First-principles data

Measurements on unstrained Si (Fd-3m) find a volume of 20.02 Å³/atom (diffraction). When hexagonal diamond Si [P63/mmc] (-3% biaxial strain in the (10-10) plane) is calculated with WC, the volume per atom is 19.2 Å^3/atom.

We ran r2SCAN+rVV10 on HgInAsTe [R3m] and found that its G-modulus is 19 GPa and its modulus of elasticity is 50 GPa.

When Mg₂AuGe [P4/mmm] is calculated with r²SCAN, the perceptual lightness L* is 92, the CIELAB a* (+ red, − green) is -2, the CIELAB b* is 17 and the chroma (C*ab) is 17.

We ran r²SCAN on Mg₃CrN₃ [Cmcm] and found that its Néel transition temperature is 14 K, its mean-field ordering temperature is 37 K, its Curie–Weiss θ is -35 K, its magnon bandwidth is 19 meV, its maximum spin wave speed c_max is 6.4 km s⁻¹ and its lowest magnon velocity is 2.0 km s⁻¹.

We ran r²SCAN on Zn₂MoO₄(SeO₃) [P2₁] and found that its RMS atomic displacement (Se, a axis, 298 K) is 0.097 Å, its rms displacement u_rms of Se along [010] at T = 298 K is 0.097 Å, its 298 K rms displacement ⟨u_c²⟩^(1/2) of selenium atoms is 0.097 Å, its RMS atomic displacement (O, a axis, 298 K) is 0.127 Å, its rms displacement u_rms of O along [010] at T = 298 K is 0.133 Å and its 298 K rms displacement ⟨u_c²⟩^(1/2) of oxygen atoms is 0.132 Å.

When Ni₄CoFeS₈ [F-43m] is calculated with r²SCAN, the C11 is 121 GPa, the C12 is 69.4 GPa and the C44 is 44.8 GPa.

We ran r2SCAN with HSE06 band edges on O on Cl's site in Na6CdCl8 [Fm-3m] (site 24e at 0.24 0 0, in the growth that favours it most) and found that its formation energy (charge +2, Fermi level at VBM) is 0.46 eV, its formation energy (charge +1, Fermi level at VBM) is 0.54 eV, its formation energy (charge 0, Fermi level at VBM) is 2.22 eV and its formation energy (charge -1, Fermi level at VBM) is 4.84 eV.

We ran r²SCAN on a (0 1 0)-oriented surface of Ta₃Mo [Immm] (4.6 Å thick) and found that its surface formation energy is 2.72 J/m².